PBEsol + SOC predicts that C49 hafnium disilicide in Cmcm has a ħω_p,a of 4.0 eV, a plasma frequency along the b axis of 2.5 eV and a c-axis plasma frequency of 4.4 eV. Experimentally, it has a plasma energy of 1.5 eV (Drude parameters from optical data collated by Nava et al.).

PBEsol + SOC predicts that La3 N6 Ta2 in I4/mmm has a ħω_p,a of 3.3 eV and a c-axis plasma frequency of 0.53 eV.

PBEsol + SOC predicts that ordered ZrSb$_{0.5}$P$_{0.5}$ in P6$_{3}$/mmc has a Drude plasma energy of 2.3 eV, a square root of the mean-square Fermi velocity of 0.41 ×10⁶ m/s, an electron–phonon coupling-weighted log-average phonon energy ħω_log of 19 meV, an α²F(ω)/ω-weighted RMS phonon energy of 25 meV, a λ⟨(ħω)²⟩ of 82 meV² and a phonon energy at which the cumulative electron-phonon coupling λ(ω) reaches half its total of 21 meV.

r2SCAN meta-GGA gives Y3Ge5 in Fdd2 a Drude plasma energy of 2.6 eV, a square root of the mean-square Fermi velocity of 0.38 ×10⁶ m/s, a D(E$_{F}$) including both spins of 0.40 per eV per atom, an EPC constant λ of 0.83, an electron-phonon coupling parameter for transport of 0.79 and a phonon energy at 50% of the integrated transport EPC strength λ$_{tr}$ of 11 meV.

r2SCAN meta-GGA gives Ba1 Zn5 in Cmcm a ħω_p,a of 3.4 eV, a plasma frequency along the b axis of 3.8 eV and a c-axis plasma frequency of 4.5 eV.

r2SCAN meta-GGA predicts that Pd1 Rh2 Zn3 Zr3 in P-62m has a Drude plasma energy of 3.5 eV, a square root of the mean-square Fermi velocity of 0.34 ×10⁶ m/s, a D(E$_{F}$) including both spins of 0.66 per eV per atom, an EPC constant λ of 0.69, an electron-phonon coupling parameter for transport of 0.70 and a phonon energy at 50% of the integrated transport EPC strength λ$_{tr}$ of 14 meV.

GGA-PBEsol gives trigonal V$_{6}$C$_{5}$ a ħω_p,a of 2.4 eV and a c-axis plasma frequency of 1.7 eV.

PBEsol + SOC gives D022 TaNi$_{3}$ in I4/mmm a ħω_p,a of 4.5 eV and a c-axis plasma frequency of 3.8 eV.